Computed values

Experiment gives S (Fddd) a volume of 25.78 Å³/atom (diffraction). With rev-vdW-DF2, we obtain for S (No. 67) a volume of 24 Å³ per atom.
Calculations on a chlorine-for-oxygen substitution (Cl<sub>O</sub>) in SrV<sub>2</sub>O<sub>6</sub> (No. 12) (crystallographic site 4i, (x, y, z) = (0.32, 0, 0.85)) with r²SCAN with HSE06 band edges (remark: further charges may be stable; The perfect crystal gains by a distortion that a defect or a carrier set off in another calculation, so it is probably unstable at 0 K, and these numbers are for the undistorted form) yield a zero phonon line (hole capture at charge 0) of 2.52 eV, a relaxation energy (hole capture at charge 0) of 0.62 eV, a mean phonon energy (hole capture at charge 0) of 86 meV, a lower bound on the Huang Rhys factor (hole capture at charge 0) of 7.3 and an emission peak if radiative (hole capture at charge 0) of 1.90 eV.
Calculations on TlSn<sub>2</sub>SbO<sub>8</sub> (No. 65) with DFT-r2SCAN yield an electrons per atom (filled shells, Sn 5p) of 0.9, a band centre from the valence band top (filled shells, Sn 5p) of -3.98 eV, an electrons per atom (filled shells, Sb 5s) of 0.7, a band centre from the valence band top (filled shells, Sb 5s) of -8.32 eV, an electrons per atom (filled shells, Sb 5p) of 1.1 and a band centre from the valence band top (filled shells, Sb 5p) of -4.82 eV.
With DFT-r2SCAN, we obtain for Na<sub>3</sub>Ag<sub>2</sub>SbO<sub>6</sub> (No. 12) a mean electron effective mass of 11.00 electron masses.
Calculations on C29H28O4 (I-4) with r²SCAN+rVV10 yield a field gradient Vzz (O) of 17.3 ×10²¹ V/m², a field gradient's asymmetry (O) of 0.74, a quadrupole coupling size (O) of 10.7 MHz and a highest NQR line (O) of 2.96 MHz.
Calculations on Ca<sub>10</sub>CoCr<sub>9</sub>O<sub>38</sub>(O<sub>2</sub>) (No. 1) with r²SCAN+U yield a volume of 14 Å³ per atom.
With r²SCAN+U, we obtain for KPbCrF<sub>6</sub> (No. 163) a sizes of spin moments (with spin-orbit coupling, Cr) of 2.42 μB and a net spin moment (with spin-orbit coupling) of 3.00 μB per formula unit.
Calculations on a bismuth-on-selenium antisite defect (Bi<sub>Se</sub>) in Bi<sub>2</sub>O<sub>2</sub>Se (No. 15) with DFT-HSE06 (remark: further charges may be stable) yield a transition level above valence band (+3/+1) of 1.22 eV, a transition level below conduction band (+3/+1) of 0.39 eV, a transition level above valence band (+1/-1) of 1.27 eV and a transition level below conduction band (+1/-1) of 0.34 eV.
Calculations on Sr2NH (R-3m) with DFT-r2SCAN yield a bulk modulus of 44 GPa.
Calculations on C<sub>16</sub>H<sub>18</sub>CuN<sub>4</sub>O<sub>12</sub> (No. 2) with r²SCAN+rVV10 yield an elastic constant (C45) of -6.2 GPa, an elastic constant (C46) of -0.3 GPa and an elastic constant (C56) of -1.2 GPa.
Calculations on LiSiF<sub>5</sub> (No. 15) with DFT-r2SCAN yield a hole mass (along b) of 15 m_e, a hole mass (at 15° from the normal to the bc plane) of 16 m_e and a hole mass (at 15° from c) of 40 m_e.
Calculations on ZnAl2GeO6 (R3) with DFT-PBEsol yield a lowest optical phonon at the zone centre (negative if imaginary) of 131.0 cm⁻¹, a mean electronic relative permittivity of 3.878, a long-wavelength refractive index (mean over directions) of 1.969 and a birefringence (extraordinary less ordinary index) of -0.031.
Calculations on EuOBr (P4/nmm) (+2.4% uniaxial strain along [001], other dimensions held) with MGGAC yield a largest spin moment on one atom of 5.907 μB.
With DFT-HSE06, we obtain for Ga<sub>4</sub>AlBAs<sub>6</sub> (No. 156) a formation energy of -0.3 eV per atom.
Calculations on Ba6ZnRu2O12 (C2/m) (at 600 K) with DFT-r2SCAN yield a lattice thermal conductivity (a) of 1.9 W/(m K), a lattice thermal conductivity (b) of 2.1 W/(m K) and a lattice thermal conductivity (c) of 2.0 W/(m K).
Calculations on Sc<sub>4</sub>InGeC<sub>2</sub> (No. 187) with DFT-PBEsol yield a formation energy of -0.7 eV per atom.